{"compound": "Y2NiPtAl4", "space_group": "Amm2, #38", "method": "r2SCAN meta-GGA", "electron occupation of the 4d subshell per yttrium atom": 2.1, "occupied Y 4d band center relative to the Fermi level [eV]": -2.28, "electron occupation of the 3d subshell per nickel atom": 8.9, "occupied Ni 3d band center relative to the Fermi level [eV]": -2.09, "electron occupation of the 5d subshell per platinum atom": 9.0, "occupied Pt 5d band center relative to the Fermi level [eV]": -4.29}
{"compound": "Sr2AgAuBi2", "space_group": "Cm, #8", "method": "r2SCAN meta-GGA", "density [g/cm³]": 8.284, "mean distance to the closest neighbouring atom [Å]": 3.036, "unit-cell parameter a [Å]": 19.40, "b lattice parameter [Å]": 4.878, "cell parameter along the c axis [Å]": 8.437, "β (conventional cell) [degrees]": 115.6}
{"compound": "Sc6P2Te3S", "space_group": "P-1", "method": "r2SCAN meta-GGA", "unit-cell parameter a [Å]": 3.892, "b lattice parameter [Å]": 8.004, "cell parameter along the c axis [Å]": 8.899}
{"compound": "Fm-3m VN(100) on I4/m Ti5Se4(110)", "method": "r2SCAN+rVV10", "work of separation (WoS) [J/m2]": 1.09, "shortest distance across the interface [Å]": 2.06, "ΔΦ (film relative to the substrate) [eV]": 0.17}
{"compound": "film of cubic LaZn (110) on cubic GaP (110)", "method": "r2SCAN+rVV10", "remark": "this method failed a lab check: work of separation", "work of separation (WoS) [J/m2]": 2.15}
{"compound": "NbNi2", "space_group": "Immm", "method": "GGA-PBEsol", "volume per atom [A^3/atom]": 13}
{"compound": "Ho2Cu(SO4)2(TeO3)2", "space_group": "P-1, #2", "system": "300 K", "method": "r2SCAN meta-GGA", "third-order force as a percentage of the second-order force for classical thermal displacements": 14, "100 × τ_4ph⁻¹/τ_total⁻¹ for heat-carrying modes": 14, "coherence contribution to lattice thermal conductivity in percent": 12}
{"compound": "LiTl2FeF6", "space_group": "Fm-3m, #225", "system": "(100) surface", "method": "r2SCAN meta-GGA", "surface energy per unit area [J/m2]": 0.3}
{"compound": "TaNbB", "space_group": "Cmcm, #63", "method": "r2SCAN meta-GGA", "electronic density of states N(E_F) with SO coupling [per eV per atom]": 0.51, "cohesion energy calculated with SO coupling [eV/atom]": 7.26}
{"compound": "Co2Al9", "space_group": "P2_1/c, #14", "system": "dilute Au impurity", "method": "r2SCAN meta-GGA", "remark": "it replaces Co", "dissolution energy at saturation [eV]": 0.73, "change in volume on solute incorporation [Å³ per solute atom]": 11.0}
{"compound": "Cd6ZnS2Se5", "space_group": "R3m", "system": "-3.6% biaxial strain in the (0001) plane", "method": "GGA-PBEsol", "volume per atom [A^3/atom]": 25}
{"compound": "PdAu8Sn2", "space_group": "Immm, #71", "method": "r2SCAN meta-GGA", "principal EFG component V_zz at the Pd site [×10²¹ V/m²]": -1.39, "electric field gradient asymmetry η at the palladium nucleus": 0.22, "magnitude of the Pd quadrupole coupling constant [MHz]": 22.2, "position of the highest-frequency peak in the palladium NQR spectrum [MHz]": 6.60, "principal EFG component V_zz at the Sn site [×10²¹ V/m²]": -4.07, "electric field gradient asymmetry η at the tin nucleus": 0.40}
{"compound": "In4GaP4Bi", "space_group": "Imm2, #44", "method": "GGA-PBEsol", "lowest optical phonon frequency at Γ (imaginary shown as negative) [cm^-1]": 16.41}
{"compound": "Fe2SbS3", "space_group": "Pm, #6", "method": "r2SCAN meta-GGA", "volume per atom [A^3/atom]": 16}
{"compound": "InGaAlN3", "space_group": "Cmc2_1, #36", "method": "HSE06 hybrid DFT", "calculated electronic band gap [eV]": 2.6}
{"compound": "C14H34N4O4", "space_group": "P-1, #2", "method": "r2SCAN+rVV10", "hole effective mass m_h* at 4° from [010] [mₑ]": 19}
{"compound": "C2H8AgClN2O4", "space_group": "P21/c", "method": "r2SCAN+rVV10", "volume per atom [A^3/atom]": 9, "lab value": "volume 9.78 Å³/atom (293 K, diffraction)"}
{"compound": "TlTbSe2", "space_group": "R-3m", "method": "r2SCAN+rVV10", "m_h* (ab plane) [mₑ]": 0.43, "hole effective mass along [001] [mₑ]": 0.16}
{"compound": "Zn2GeSiAs4", "space_group": "I-4", "system": "at 300 K", "method": "r2SCAN meta-GGA", "third-order force as a percentage of the second-order force for classical thermal displacements": 16, "100 × τ_4ph⁻¹/τ_total⁻¹ for heat-carrying modes": 9, "coherence contribution to lattice thermal conductivity in percent": 1}
{"compound": "cubic Sr3SnO (111)/hexagonal MoTe2 (0001) Schottky contact", "method": "r2SCAN+rVV10 with HSE06 band edges", "remark": "this method failed a lab check: a barrier's change between two metals on one substrate", "n-type Schottky barrier [eV]": 0.27, "p-type Schottky barrier [eV]": 0.94}
{"compound": "Ta5Mo4", "space_group": "P-3m1, #164", "method": "r2SCAN meta-GGA", "remark": "metallic, and in good metals electrons carry most of the heat", "B/G": 3.52, "P-wave velocity V_P [km/s]": 4.77, "S-wave velocity V_S [km/s]": 2.16, "Debye velocity [km/s]": 2.44, "Debye characteristic temperature [K]": 284, "glass limit of κ_lat [W/(m·K)]": 0.77}
{"compound": "TcHICl6", "space_group": "P1, #1", "method": "r2SCAN+rVV10", "maximum sphere-projected spin moment [Bohr magnetons]": 1.86}
{"compound": "Sn5Se4Te", "space_group": "I4/mmm, #139", "method": "MACE-MPA-0 (machine-learned potential)", "formation energy from the elements [eV/atom]": -0.4}
{"compound": "Sr2NiMoO6", "space_group": "I4/m", "method": "HSE06 hybrid DFT", "electronic contribution to the dielectric constant": 4.73, "index of refraction": 2.17, "refractive index anisotropy (Δn)": 0.003, "reflectance in the transparent region below the gap": 0.137, "high-frequency polarizability α_∞ [Å³ per formula unit]": 16.1}
{"compound": "Lu4Cu4O9", "space_group": "P2_1/m, #11", "method": "r2SCAN+U", "volume per atom [A^3/atom]": 14}
{"compound": "NbRh4Pt2", "space_group": "P1, #1", "method": "r2SCAN meta-GGA", "electron occupation of the 4d subshell per niobium atom": 4.0, "occupied Nb 4d band center relative to the Fermi level [eV]": -3.33, "electron occupation of the 4d subshell per rhodium atom": 8.2, "occupied Rh 4d band center relative to the Fermi level [eV]": -2.90, "electron occupation of the 5d subshell per platinum atom": 8.9, "occupied Pt 5d band center relative to the Fermi level [eV]": -3.89}
{"compound": "I4/m Nb5Se4(100) on F-43m SiC(110)", "method": "r2SCAN+rVV10 with HSE06 band edges", "remark": "this method failed a lab check: a barrier's change between two metals on one substrate", "n-type Schottky barrier [eV]": 0.52, "p-type Schottky barrier [eV]": 1.70}
{"compound": "TiMoCAs", "space_group": "P6_3mc, #186", "method": "GGA-PBEsol", "formation energy from the elements [eV/atom]": -0.7}
{"compound": "Li2Ca3Ga9", "space_group": "Immm, #71", "method": "r2SCAN meta-GGA", "magnetization M [Bohr magnetons per atom]": 0.0}
{"compound": "GdScV2Ge2", "space_group": "I4mm, #107", "system": "double counting: fixed, bands: r2scan, kelvin: 600", "method": "r2SCAN+DMFT at 600 K with a fixed double counting, paramagnetic", "DMFT bandgap E_g in the PM phase [eV]": 0.0, "m*/m_band (DMFT)": 1.40, "Sommerfeld coefficient γ per formula unit from DMFT [mJ/(mol K²)]": 20.8, "maximum persistent local moment μ_loc (one Cartesian component, paramagnetic DMFT) [Bohr magnetons]": 0.70, "largest single-axis instantaneous local moment from dynamical mean-field theory [Bohr magnetons]": 1.99}
{"compound": "RhPt2Cu4Ni", "space_group": "I4/mmm, #139", "system": "biaxially strained by -0.5% in the (001) plane", "method": "HISS+SOC", "volume per atom [A^3/atom]": 13}
{"compound": "half-Heusler LiCaP", "method": "GGA-PBEsol", "lowest optical phonon frequency at Γ (imaginary shown as negative) [cm^-1]": 271.7, "mean electronic dielectric constant ε_∞": 6.291, "long-wavelength index of refraction (isotropic average)": 2.508, "double refraction (n_e − n_o)": 0.000}